{"compound": "vacancy-ordered double perovskite Cs2TeBr6", "expt.": "volume 35.71 Å³/atom (diffraction)", "method": "HSE06", "volume [Å^3/atom]": 39}
{"compound": "K4Pb2BiSb3", "space_group": "Cm", "method": "r²SCAN", "volume [Å^3/atom]": 42}
{"compound": "FeP3N6", "space_group": "C2", "method": "r2SCAN+rVV10", "volume [Å^3/atom]": 11}
{"compound": "tetragonal Ni2Mg3", "space_group": "P42/mnm, tetragonal", "method": "r²SCAN", "volume [Å^3/atom]": 16}
{"compound": "Hf4O5H6", "space_group": "P21/m", "method": "r²SCAN", "volume [Å^3/atom]": 9}
{"compound": "hexagonal V2TiB6", "space_group": "P6/mmm, hexagonal", "method": "r²SCAN", "volume [Å^3/atom]": 8}
{"compound": "tetragonal MgFe2MnN", "space_group": "P4/mmm, tetragonal", "system": "+1% (001) biaxial strain", "method": "LDA", "remark": "doubtful", "volume [Å^3/atom]": 10}
{"compound": "tetragonal Au4Ti", "space_group": "I4/m, tetragonal", "system": "+0.8% (110) biaxial strain", "method": "mBEEF", "volume [Å^3/atom]": 17}
{"compound": "orthorhombic PbGe2Si5", "space_group": "Pmm2, orthorhombic", "method": "GFN1-xTB (tight binding)", "volume [Å^3/atom]": 25}
{"compound": "tetragonal FeRb3O4", "space_group": "I4/mmm, tetragonal", "method": "MACE-MPA-0 (machine-learned potential)", "volume [Å^3/atom]": 20}
{"compound": "orthorhombic CuLa4Ge3", "space_group": "Pmm2, orthorhombic", "method": "r²SCAN", "volume [Å^3/atom]": 27}
{"compound": "monoclinic AgMg3Sb3", "space_group": "Cm, monoclinic", "method": "r2SCAN+rVV10", "volume [Å^3/atom]": 25}
{"compound": "triclinic C16H14O10", "space_group": "P-1, triclinic", "expt.": "volume 9.72 Å³/atom (296 K, diffraction)", "method": "r2SCAN+rVV10", "volume [Å^3/atom]": 9}
{"compound": "trigonal Tc15CrZr4MgSc3", "space_group": "P3m1, trigonal", "method": "r²SCAN", "volume [Å^3/atom]": 17}
{"compound": "HfIn", "space_group": "P4/mmm", "method": "r2SCAN+rVV10", "volume [Å^3/atom]": 21}
{"compound": "tetragonal AlWNbTa", "space_group": "P4/mmm, tetragonal", "system": "2/2 superlattice", "method": "PET-MAD-S 1.6 (machine-learned potential)", "volume [Å^3/atom]": 17}
{"compound": "monoclinic SnSrCs2O3", "space_group": "P21/m, monoclinic", "method": "r²SCAN", "volume [Å^3/atom]": 25}
{"compound": "orthorhombic Al5As3Sb2", "space_group": "Imm2, orthorhombic", "system": "+3% (001) biaxial strain", "method": "TM", "volume [Å^3/atom]": 26}
{"compound": "monoclinic W2SmCsO8", "space_group": "C2/c, monoclinic", "method": "r2SCAN+rVV10", "volume [Å^3/atom]": 14}
{"compound": "ferroelectric perovskite TiCdO3", "space_group": "Pna21, orthorhombic", "expt.": "volume 11.03 Å³/atom (diffraction)", "method": "r²SCAN", "volume [Å^3/atom]": 11}
{"compound": "La6Zn4CdSi", "space_group": "Cmmm", "method": "PBEsol", "volume [Å^3/atom]": 26}
{"compound": "trigonal In3P2N", "space_group": "P3m1, trigonal", "method": "r2SCAN+rVV10+SOC", "volume [Å^3/atom]": 22}
{"compound": "cubic FeV3", "space_group": "Pm-3n, cubic", "method": "r²SCAN", "volume [Å^3/atom]": 12}
{"compound": "cubic CaK6Si8", "space_group": "Pa-3, cubic", "system": "without spin polarization", "method": "r²SCAN", "volume [Å^3/atom]": 36}